Simulation summary

At the r2SCAN+rVV10 level, the In3S6Sb(201) surface [P2_1/m] shows a surface energy per unit area of 0.3 J m-2.

According to r2SCAN, CdGeO8P2 [C2/m] has an average QTAIM charge of Cd of 1.48 e, an average QTAIM charge of Ge of 2.68 e, an average QTAIM charge of P of 3.89 e and an average QTAIM charge of O of -1.49 e.

According to PBEsol, CoV [Pm-3m] (uniaxial [111] strain of +1.5%) has an average DOS within approximately ±0.2 eV of the Fermi level of 1.072 states/eV per atom, an avg. Fermi velocity vF of 2.595 10⁵ m/s, a spin polarization near the Fermi level of 68.16 %, a largest atomic spin magnetic moment of 1.189 Bohr magnetons, a magnetocrystalline anisotropy K per atom (K > 0 for an easy axis) of 0.001 meV atom⁻¹ and a uniaxial magnetocrystalline anisotropy constant Ku (positive for easy axis) of 0.016 MJ/m³.

According to r2SCAN, CLa4Te [C2/c] has a plasma frequency of 1.62 eV, an rms electron group velocity at EF of 2.11 ×10⁵ m/s, a ρλ of 43.6 ×10⁻¹⁶ Ω m², a lowest Drude plasma frequency of 1.47 eV, a largest principal plasma frequency of 1.76 eV and a ρ × λ (best axis) of 37.7 ×10⁻¹⁶ Ω m².

At the r2SCAN level, Cu3Ga5La2 [Ibam] shows a minimum Cu–Ga interatomic distance of 2.45 Å and a minimum La–Ga interatomic distance of 3.15 Å.

At the HSE06 level, monazite-type O4PTb (remark: 4f levels left out) shows a theoretical VBM–CBM gap of 7.8 eV.

At the r2SCAN level, BCCuY [P4/nmm] shows an unscreened intraband plasma energy of 4.08 eV, a lowest unscreened intraband plasma energy over electric-field directions of 3.13 eV, a ħω of the lowest plasmon of 17.00 eV, a negative of the ratio of the real to the imaginary part of the permittivity at 633 nm of 0.06, an opaque-surface solar absorptance α_sol of 50 % and a daylight transmission at 10 nm thickness of 37 %.

According to r2SCAN, NaAs [P21/c] has a bulk modulus of 28 GPa.

At the r2SCAN+rVV10 level, RbAtBr4 [C2/c] shows a 4p orbital population per Rb atom (occupied states) of 6.0, a mean energy of the filled rubidium 4p states measured from the valence band edge of -9.72 eV, a 6p orbital population per At atom (occupied states) of 4.0, a 4p orbital population per Br atom (occupied states) of 5.4 and a mean energy of the filled bromine 4p states measured from the valence band edge of -1.66 eV.

According to r2SCAN, CeNi4Si [Cmmm] has a theoretical VBM–CBM gap of 0.0 eV.

According to HSE06, Nb3Sc2Zn [P4/mmm] has a formation energy from the elements of 0.1 eV per atom.

At the PBEsol level, BaCu3O4 [Cmmm] (uniaxial [001] strain of +4.5%) (remark: doubtful) shows a lowest optical-branch frequency at the BZ center (negative for an imaginary mode) of 93.55 1/cm.

At the r2SCAN+U level, YTi2O5 [Pmn21] shows a theoretical band gap with SOC of 0.90 eV.

According to r2SCAN+U, YCu2O4 [I41/a] has a bulk modulus of 174 GPa.

At the r2SCAN+rVV10 level, Br8La2Sn [C2/m] shows a hole effective mass at 34° from [101] of 2.0 m₀, a b-axis hole mass mh,b of 5.5 m₀ and a hole effective mass at 16° from [10−1] of 9.1 m₀.

At the r2SCAN level, K2O12S3Zn2 langbeinite shows a density-of-states mass of conduction electrons of 0.50 m₀, an effective conduction band density of states (300 K) of 9e+18 per cm³, an energy offset of the second conduction band from the first of 1.23 eV, an effective mass of holes of 25 m₀, a density-of-states mass md* for holes of 20 m₀ and an effective density of states at the valence band edge at room temperature of 2.2e+21 per cm³.

According to r2SCAN, HfRuAl3 [Pm-3m] has an electric field gradient Vzz at Hf of 28.8 ×10²¹ V/m², a η of the EFG at Hf of 0.00, a magnitude of CQ(Hf) of 2348 MHz, a frequency of the uppermost Hf NQR line of 503 MHz, an electric field gradient Vzz at Ru of 2.79 ×10²¹ V/m² and a η of the EFG at Ru of 0.00.

At the r2SCAN+rVV10 level, C14H12O2 [P-1] shows a m* of holes at 21° from the normal to (100) of 4.1 m₀, a hole effective mass at 5° from [110] of 10 m₀ and an out-of-plane hole effective mass (⊥ ab) of 45 m₀.

According to HSE06, a vacancy of Mo next to a vacancy of S in 2H-MoS2 [P63/mmc] (remark: v_Mo–v_S(-3) may not be converged; shallow levels aren't counted) has a q_min (most negative stable charge) of -3 e.

At the r2SCAN+rVV10 level, Ga2NiY [Cmcm] shows a volume per atom of 17 Å3/atom. Measurements on Ga2NiY (Cmcm) find a volume of 17.18 Å³/atom (diffraction).

According to HSE06, Co diffusing interstitially in bulk 2H-Se2W [P6_3/mmc] (charge state 0, unpaired electrons: 1) (remark: At the lowest form or the saddle a carrier is only weakly bound, and spreads over much of the supercell) has a migration energy in the (0 0 1) plane of 0.77 eV.

According to r2SCAN+rVV10, C13H13N3O2 [P2_1] has a C46 of -1.0 GPa.

At the r2SCAN level, AsC2Sc4 [Cmcm] shows a mean atoms-in-molecules (AIM) basin volume for Sc of 11.1 Å^3, a mean atoms-in-molecules (AIM) basin volume for C of 18.9 Å^3 and a mean atoms-in-molecules (AIM) basin volume for As of 29.8 Å^3.

According to r2SCAN+rVV10, Ag2USe3 [P21/m] has a formation energy from the elements of -0.8 eV per atom.

At the v2-sregTM level, Hf3Ir2Ru4Zr3 [P4/mmm] (1/1 superlattice) shows an average DOS within approximately ±0.4 eV of the Fermi level of 0.563 states/eV per atom.

According to r2SCAN, Al4LuNb [F-43m] has a lowest optical-branch frequency at the BZ center (negative for an imaginary mode) of 134.2 1/cm.

According to r2SCAN, Si64Se [P-43m] has a Si 3p partial density of states at the Fermi level per eV per Si atom of 0.056 and a Se 4p partial density of states at the Fermi level per eV per Se atom of 1.68.

At the PET-MAD-S 1.6 (machine-learned potential) level, Cd4SSeTe2 [P-42m] shows a lowest optical-branch frequency at the BZ center (negative for an imaginary mode) of 36.13 1/cm, an isotropic average of the lattice thermal conductivity tensor at room temperature of 4.046 W m-1 K-1, a lattice thermal conductivity perpendicular to the c axis at room temperature of 4.106 W m-1 K-1, a lattice thermal conductivity in the c direction at room temperature of 3.927 W m-1 K-1 and a mean κ_lat of the monoisotopic crystal at room temperature of 4.098 W m-1 K-1.

At the r2SCAN level, AgF3Rb [I4/mcm] shows a formation energy from the elements of -2.1 eV per atom.

According to r2SCAN, Al2Si4W3 [C2] has a modulus of elasticity in shear of 155 GPa, a Young's modulus of 376 GPa, a Poisson's ratio σ of 0.21, a mass density of 9.54 g/cm3, a K of 214 GPa and a Ranganathan–Ostoja-Starzewski anisotropy index of 0.07.

According to HSE06, W on Ta's site in Li2TaNbO6 [R3] has a zero-phonon energy for hole capture at a centre of charge 0 of 4.10 eV, a lattice relaxation energy for hole capture by the 0 charge state of 1.03 eV, an average phonon energy ⟨ħω⟩ for hole trapping at a defect of charge 0 of 88 meV, a lower bound on the HR factor for hole capture at charge 0 of 11.7, a classical NMP hole-capture barrier (initial charge state 0) of 2.30 eV and a vertical emission energy for radiative hole capture by the 0 state of 3.07 eV.

According to r2SCAN, Ba2PdZn3Sn4 [P-4m2] has an unscreened intraband plasma energy of 4.44 eV, a lowest unscreened intraband plasma energy over electric-field directions of 2.85 eV, a ħω of the lowest plasmon of 11.33 eV, an opaque-surface solar absorptance α_sol of 40 %, a daylight transmission at 10 nm thickness of 23 % and a bandwidth of hyperbolic dispersion of 0.00 eV.